At the HSEsol level, Co2N (space group Pbcn) shows a calculated energy band gap of 0.00 eV.

According to DFT-r2SCAN, Ag6NbF12 (space group R-3) has a 11 component of the elastic stiffness tensor in Voigt notation of 55.5 GPa, a 12 component of the elastic stiffness tensor in Voigt notation of 46.1 GPa, a 13 component of the elastic stiffness tensor in Voigt notation of 35.0 GPa, a 33 component of the elastic stiffness tensor in Voigt notation of 55.3 GPa, a 44 component of the elastic stiffness tensor in Voigt notation of 2.7 GPa and a 14 component of the elastic stiffness tensor in Voigt notation of 0.3 GPa.

According to r²SCAN+rVV10, amorphous Se0.52Ge0.28As0.1Si0.1 (remark: a learned potential made the glass) has a harmonic vibrational heat capacity per unit mass at 100 K of 0.225 J/(g K), a harmonic vibrational heat capacity per unit mass at 150 K of 0.274 J/(g K), a harmonic vibrational heat capacity per unit mass at 200 K of 0.300 J/(g K), a harmonic vibrational heat capacity per unit mass at 250 K of 0.315 J/(g K), a harmonic vibrational heat capacity per unit mass at room temperature of 0.324 J/(g K) and a harmonic vibrational heat capacity per unit mass at 400 K of 0.334 J/(g K).

According to r²SCAN+rVV10, FrSn5Cl11 (space group C2/m) has an E_hull of 61 meV atom⁻¹, a crystallographic density D_x of 3.95 g cm⁻³ and an energy of formation including the spin-orbit interaction of -1.292 eV per atom.

At the DFT-r2SCAN level, Rh2CuSn (space group P4/mmm) shows a shortest Rh–Cu distance of 2.67 Å and a shortest Rh–Sn distance of 2.67 Å.

At the DFT-r2SCAN level, Zr2PtSi (space group Amm2) shows a resistivity × MFP, worst axis of 20.6 ×10⁻¹⁶ Ω m².

According to DFT-HSE06, NbVPd2 (space group P4/mmm) (using the TaNbPd2 cell parameters) has a lowest q = 0 optical phonon frequency ν_opt (minus sign if imaginary) of 81.28 1/cm.

At the a learned potential, on slabs that it relaxed and DFT didn't level, RbSr2I5 (space group I4/mcm) shows a mean surface energy γ of the equilibrium morphology (slabs relaxed by ML force field, not by DFT) of 0.22 J/m^2, an area fraction of the dominant facet family in the Wulff shape (MLIP-relaxed slabs, no DFT relaxation) of 25 %, a flatness of the equilibrium crystal shape from slabs relaxed with a machine-learning potential rather than DFT of 1.44, a Wulff shape elongation (MLIP-relaxed slabs, no DFT relaxation) of 1 and a sphericity of the equilibrium crystal shape from slabs relaxed with a machine-learning potential rather than DFT of 0.94.

At the DFT-r2SCAN level, RhGeO4 (space group I41md) shows a Re ε_r at 633 nm wavelength of 6.1 and an imaginary part of the relative permittivity at 633 nm of 2.3.

At the r²SCAN shifted to the HSE06 gap level, ordered LiIn0.5Ga0.5S2 (space group I-4) shows a refractive index in the long-wavelength limit of 2.16, a clamped-ion dielectric permittivity ε(∞) of 4.67, an index of refraction n for 589 nm light of 2.25, a Δn(λ → ∞) of 0.010, a double refraction for 589 nm light of 0.015 and an Abbe value of 18.

At the r²SCAN shifted to the HSE06 gap level, columbite CuNb2O6 shows an absorption threshold for vertical transitions at α = 1 μm⁻¹ of 3.95 eV, a calculated absorption onset energy minus bandgap of 0.17 eV, an absorption threshold for vertical transitions at α = 10 μm⁻¹ of 4.41 eV, a coefficient of direct absorption for 589 nm light of 0.00 per μm and a theoretical maximum power conversion efficiency of a 0.5 μm thick solar cell from direct absorption of 0.0 %.

According to DFT-r2SCAN, Ni6AlB3 (space group Cmc21) has a N(E_F) of 0.41 per eV per atom.

At the DFT-r2SCAN level, Ba3Hf2PbO9 (space group P-3m1) (remark: doubtful) shows a hole effective mass (harmonic mean over directions) of 1.257 mₑ.

According to r²SCAN+rVV10, amorphous Ge47Se37S16 (remark: a learned potential made the glass) has a dens. of 4.378 g cm⁻³, a modulus of elasticity in tension of 29.431 GPa, a mean coordination number ⟨r⟩ of 2.917, an average bond length of 2.429 Å and a ΔE_form of -0.153 eV per atom.

According to WC, Y3PtAg2 (space group P4/mmm) has a N(E) within ~0.4 eV of E_F of 0.735 states/eV per atom.

According to SCAN, SrPt3In2 (space group P6/mmm) has a N(E) within ~0.2 eV of E_F of 0.291 states/eV per atom.

According to DFT-r2SCAN, TlCrS2 (space group R3m) (remark: without LO-TO splitting) has a highest Γ-point phonon frequency of 317 1/cm.

Measurements on AuCl3 (P21/c) find a = 6.57, b = 11.04, c = 6.44 Å (X-ray cell quoted from Acta Cryst. 11, on the paper's own axes). At the LAK level, AuCl3 (space group P21/c) shows an a of 6.491 Å, a b of 11.024 Å, a unit-cell edge length c of 6.635 Å and a ∠(a, c) of 114.82 degrees.

According to DFT-r2SCAN, TaIr2Cu (space group I4/mmm) has a magnitude of C_Q(Cu) of 11.0 MHz and a Cu NQR frequency ν_NQR (highest line) of 5.50 MHz.

According to HSE06+D3, CoGa3 (space group P42/mnm) has a spin moment per Co atom of 0.00 Bohr magnetons.

According to DFT-r2SCAN, Sc4Rh2PtGa (space group R-3m) has an enthalpy of formation of -1.00 eV per atom.

At the DFT-r2SCAN level, a neutral C vacancy in Zr2NbC3 (space group Pnma) shows a ΔM_tot per vacancy of 0.00 Bohr magnetons.

According to r²SCAN+rVV10 with HSE06 band edges, a sulfur vacancy in InSb2S4Cl (space group C2/m) (Wyck. 4i, x/a = 0.04, y/b = 0, z/c = 0.22) (remark: further charges may be stable) has a free-to-bound emission linewidth at room temperature (hole capture in charge state -2) of 0.41 eV.

According to r²SCAN+SOC, holes in ordered Ba1.5Sr1.5SbN (space group P63/mmc) (remark: The undoped crystal's own electrons and holes change the coefficient by 10 μV/K or more up to 10¹⁸ per cm³ at 900 K, and the second set's often at heavier doping and lower temperature too. Those values hang on the gap, and on giving electrons and holes the same relaxation time. r2SCAN usually makes a gap too narrow. HSE06 gives these bands a gap of 1.25 eV) has a thermopower at room temperature for a doping level of 1e+18 cm⁻³ of 347 uV/K, a thermopower at room temperature for a doping level of 1e+19 cm⁻³ of 170 uV/K and a thermopower at room temperature for a doping level of 1e+20 cm⁻³ of 74 uV/K.